crystal  symmetry  case  method  remark  computed band gap [eV]  measured
BaZnF4  Cmc21  -  DD-r2SCANH with spin-orbit coupling  -  10.34  -
CaFe2O4  Cmcm  -  r2SCAN+U  -  2.09  CaFe2O4 (orthorhombic, Pnma): band gap = 1.9 eV
alpha-GeTe  R3m  at 4.5 GPa  B3LYP  doubtful: the step to a band edge, which was taken from another method's bands, may not hold here  0.74  GeTe (R3m) at ambient pressure: optical gap = 0.8 eV (crystalline, approximate absorption edge, probably Burstein-shifted above the true gap)
Na2O  Fm-3m  -2% uniaxial strain along [001]  DFT-HSE06  -  3.44  -
Sc2Ir5P2  P4/mmm  -  DFT-r2SCAN  -  0.00  -
Bi2TeO6  Cmce  -  DFT-HSE06  -  2.88  -
CsNaSnSe3  Cmcm  -  DFT-HSE06  -  1.40  -
RbAuH2  I4/mcm  -  DFT-HSE06  -  1.99  -
ThCr2Si2-type BaCo2As2  I4/mmm  -  DFT-PBE  -  0.00  band gap = 0 eV (metallic, no gap)
CsCl-type RuGa  -  +2% biaxial strain in the (110) plane  DFT-PBEsol  -  0.00  -
Ag3NiF6  P4/mmm  -  r2SCAN+U  -  0.49  -
AgCuI2  I4/mcm  -  DFT-PBEsol  -  0.00  -
orthorhombic CsAgCl2  -  -  DFT-HSE06  -  3.78  band gap = 4.17 eV (powder, UV-vis absorption)
ScCr6Ge6  Amm2  -  DFT-r2SCAN  -  0.00  -
rock-salt CsI  -  -  DFT-HSE06  -  4.89  CsI (phase not stated): band gap = 6.2 eV (Tl-activated, approximate)
SnGe3SSe3  Pm  +2.4% uniaxial strain along [010]  GW (G0W0@PBE)  -  1.00  -
LaO(IO3)  Cc  -  DFT-HSE06  -  3.32  -
scheelite-type BaWO4  -  -  DFT-HSE06  -  6.42  -
NaTiS2  R-3m  -  LAK  -  0.00  -
cubic ZnTe  -  +1.6% biaxial strain in the (001) plane, other dimensions held  DFT-r2SCAN  -  1.59  unstrained ZnTe (F-43m): band gap = 2.26 eV (bulk)
B1 NaCl  -  at 8 GPa  DFT-PBEsol  -  5.88  NaCl (rock-salt, Fm-3m) at ambient pressure: band gap = 8.5 eV (approximate)
GeS2  I-42d  on the lattice of GeSe2  HSE06@PBE  -  3.50  unstrained GeS2 (amorphous): optical gap = 3.2 eV (298 K, approximate)
Y2MgB6  R-3m  -  DFT-PBEsol  -  0.00  -
Mn5Sn3  P63/mcm  -  DFT-PBEsol  -  0.00  -
Fe2RuPb  Fm-3m  -  DFT-PBEsol  -  0.00  -
InBNAs  P3m1  on the lattice of GaBNAs  r2SCAN+rVV10  -  0.00  -
CrOBr2  Immm  -  r2SCAN+rVV10  -  0.48  -
LiRhBi  F-43m  -  DFT-r2SCAN  -  0.00  -
Ba2PI  R-3m  -  WC  -  1.10  -
Ba2GeS  Pnma  -  r2SCAN+rVV10  -  0.00  -
TiNb2ON4  Cmc21  -  DFT-r2SCAN  -  1.15  -
LaB3O6  Cc  -  DFT-HSE06  -  7.23  -